Calculations on TaS₂ (space group R3̄m) (-2.4% biaxial strain in the (0001) plane, other dimensions held) with rVV10 yield a lowest ω_opt(Γ) (< 0 if imaginary) of 217.1 1/cm.
Calculations on YSc₂Al₃N₆ (space group P3̄m1) with PET-OMat-S (machine-learned potential) yield a lowest ω_opt(Γ) (< 0 if imaginary) of 105.3 1/cm, an average lattice thermal conductivity at 300 K of 8.184 W/m-K, a phonon thermal conductivity κph in the plane normal to c at 300 K of 8.521 W/m-K, a lattice contribution to the c-axis thermal conductivity at 300 K of 7.511 W/m-K and an average lattice thermal conductivity of the isotopically pure crystal at 300 K of 8.185 W/m-K.
With PET-OMAD-S (machine-learned potential), we obtain for PdAu₇ (space group Fm3̄m) a lowest ω_opt(Γ) (< 0 if imaginary) of 64.99 1/cm.
Calculations on Cu₂In₂B (space group Immm) with PBEsol yield a lowest ω_opt(Γ) (< 0 if imaginary) of 91.63 1/cm.
With MACE-MPA-0 (machine-learned potential), we obtain for YHfNi₂ (space group P4/mmm) a lowest ω_opt(Γ) (< 0 if imaginary) of 63.27 1/cm.
With HSE06, we obtain for Mn₂N (space group P6₃/mmc) (at 2 GPa) a lowest ω_opt(Γ) (< 0 if imaginary) of 170.2 1/cm.
Calculations on ReNi₂ (space group Cmcm) with r2SCAN yield a lowest ω_opt(Γ) (< 0 if imaginary) of 130.9 1/cm.
With PBEsol, we obtain for VTaSi (space group P4/nmm) a lowest ω_opt(Γ) (< 0 if imaginary) of 112.6 1/cm.
With r2SCAN, we obtain for Rb₂AcYS₄ (space group P2/m) a lowest ω_opt(Γ) (< 0 if imaginary) of 58.04 1/cm, a direction-averaged optical dielectric constant of 4.229 and a static refractive index n(0) averaged over directions of 2.057.
With r2SCAN, we obtain for Tl₄IrS₄ (space group C2/m) a lowest ω_opt(Γ) (< 0 if imaginary) of 21.38 1/cm.
When unstrained GeO2 (P42/mnm) is measured, the electronic permittivity is 4.1 (in the basal plane). When unstrained GeO2 (hexagonal, P3121) is measured, the size of the birefringence is 0.04. When unstrained GeO2 (quartz, P3121) is measured, the refractive index is 1.735. With SG4, we obtain for alpha-quartz GeO₂ (space group P3₁21) (+3% biaxial strain in the (0001) plane, other dimensions held) a lowest ω_opt(Γ) (< 0 if imaginary) of 103.5 1/cm, a direction-averaged optical dielectric constant of 3.014, a static refractive index n(0) averaged over directions of 1.736 and a birefringence (ne − no) of 0.019.
Calculations on ordered Cd₀.₄Zn₀.₆O (space group Cm) (+1.2% uniaxial strain along [100]) with PBEsol yield a lowest ω_opt(Γ) (< 0 if imaginary) of 55.93 1/cm.
Calculations on TiPd₇ (space group Fm3̄m) (-1.5% biaxial strain in the (001) plane) with PET-OMat-S (machine-learned potential) yield a lowest ω_opt(Γ) (< 0 if imaginary) of 15.72 1/cm.
Calculations on ZrCuGa₂ (space group P4/mmm) (at 1.5 GPa) with SG4 yield a lowest ω_opt(Γ) (< 0 if imaginary) of 103.4 1/cm.
Calculations on La₂PtAl₃ (space group R3̄m) (at 2 GPa) with PET-MAD-S 1.6 (machine-learned potential) yield a lowest ω_opt(Γ) (< 0 if imaginary) of 82.61 1/cm.
With PET-OMat-S+D3(BJ) (machine-learned potential), we obtain for HfSnS4 (space group P3m1) (+3% uniaxial strain along [1-100]) a lowest ω_opt(Γ) (< 0 if imaginary) of 19.56 1/cm.